Computed values

Within HSE06, a neutral Ba vacancy defect (next to 4 Br and 2 Ge) in Ba4GeBr4 [C2/m, No. 12] (cell size N_atoms = 27) is found to have a calculated largest spacing between adjacent energy levels near the Fermi level of 0.779 eV and a calculated E_gap (HOMO-LUMO) of 0.475 eV.
When ZnTe (P63mc) is measured, the band gap is 2.3 eV (nanostructure, micro-photoluminescence of single nanowires at room temperature). Fe substituting for Zn in wurtzite ZnTe [P63mc] (1 in 18) was studied in DSH (remark: doubtful), where its calculated largest spacing between adjacent energy levels near the Fermi level equals 2.573 eV and its calculated E_gap (HOMO-LUMO) equals 2.573 eV.
ordered Zr0.25Ti0.75O2 [P-4m2, No. 115] was studied in DSH, where its calculated largest spacing between adjacent energy levels near the Fermi level equals 4.643 eV and its calculated E_gap (HOMO-LUMO) equals 4.643 eV.
Within r2SCAN, a Te-for-S substitution in Pb3SSe2 [C2/c, No. 15] (1 out of 6) is found to have a calculated largest spacing between adjacent energy levels near the Fermi level of 0.665 eV and a calculated E_gap (HOMO-LUMO) of 0.665 eV.
As measured, CsCeCdSe3 (Cmcm) has a band gap of 2.4 eV (orthorhombic). cesium cerium cadmium selenide (CsCeCdSe3) [Cmcm, No. 63] was studied in HSE06 (remark: doubtful), where its calculated largest spacing between adjacent energy levels near the Fermi level equals 3.140 eV and its calculated E_gap (HOMO-LUMO) equals 3.140 eV.
Cd4Hg2S5Te [C222] was studied in HSE06, where its calculated largest spacing between adjacent energy levels near the Fermi level equals 1.263 eV and its calculated E_gap (HOMO-LUMO) equals 1.263 eV.
Br substituting for Se in Cs2NbSeCl5 [I4mm] (1 in 4) was studied in HSE06 (remark: doubtful), where its calculated largest spacing between adjacent energy levels near the Fermi level equals 1.520 eV.
Within LDA, a Se-for-Br substitution (next to 3 Mo) in ordered W0.5Mo0.5AsBr [P3m1, No. 156] (1 out of 8) is found to have a calculated largest spacing between adjacent energy levels near the Fermi level of 0.313 eV and a calculated E_gap (HOMO-LUMO) of 0.000 eV.